First-principles data

Crystal; Symmetry; Case; Method; Remark; Result; lab value
cerium monoantimonide; P4/mmm; -; r2SCAN+rVV10; -; "energy above the ground-state hull 267 meV/atom; cohesive energy (E_coh) 4.67 eV per atom; volumetric mass density 7.56 g/cm3; E_form (SOC) -1.096 eV per atom"; CeSb (Fm-3m): formation enthalpy = -253 kJ/mol (powder, 300 K, calorimetry)
C8H6Br4; P-1; -; r2SCAN+rVV10; -; calculated energy band gap 3.11 eV; -
BaAgAu3; Cmcm; -; r2SCAN meta-GGA; -; "distance between the nearest silver and gold atoms 2.70 Å; distance between the nearest barium and gold atoms 3.39 Å"; -
CuAg4Au4; I4/mmm; -; r2SCAN meta-GGA; -; "Au–Au nearest-neighbor distance 2.82 Å; distance between the nearest copper and gold atoms 2.84 Å; distance between the nearest silver and gold atoms 2.86 Å"; -
lead(II) zirconate; Amm2; inner-shell 1s electrons of O atoms, reference: IrO2, in space group 136; r2SCAN meta-GGA; -; "EB measured from E_VBM 527.82 eV; binding energy shift ΔEB -2.18 eV; initial-state contribution to the binding energy shift -3.28 eV; final-state screening contribution to the chemical shift 1.10 eV"; -
MgAl2TiO6; R-3; -; DD-r2SCANH; -; calculated energy band gap 6.50 eV; -
NbNi7; P-6m2; neutral Ni vacancy (site 1 of 3), supercell of 24 atoms; DFT (PBEsol); doubtful: the average over energy may be far from the value at the Fermi level itself, and can even change the other way; density of states within about 0.4 eV of the Fermi energy 1.399 states/eV per atom; -
Y3MgAu2; P4/mmm; -; r2SCAN meta-GGA; -; "reflectance at a wavelength of 450 nm 42 %; reflectance at a wavelength of 550 nm 50 %; reflectance at a wavelength of 633 nm 54 %; reflectance at a wavelength of 650 nm 56 %"; -
lithium hexahydroxyplatinate; P-3; -; r2SCAN+rVV10; -; ΔHf -1.27 eV per atom; -
Ca2AcBiO6; R3; -; r2SCAN meta-GGA; -; "energy above the ground-state hull 46 meV/atom; cohesive energy (E_coh) 5.27 eV per atom; volumetric mass density 6.48 g/cm3; E_form (SOC) -2.526 eV per atom"; -
La5CrPb3; P-62m; -; r2SCAN meta-GGA; -; "5d-projected local density of states at the Fermi level per eV per lanthanum atom 1.01; 4f-projected local density of states at the Fermi level per eV per lanthanum atom 0.068; 3d-projected local density of states at the Fermi level per eV per chromium atom 0.15; 6s-projected local density of states at the Fermi level per eV per lead atom 0.015; 6p-projected local density of states at the Fermi level per eV per lead atom 0.18"; -
LaLuP2; P4/mmm; -; r2SCAN-L; -; ΔHf -1.65 eV per atom; -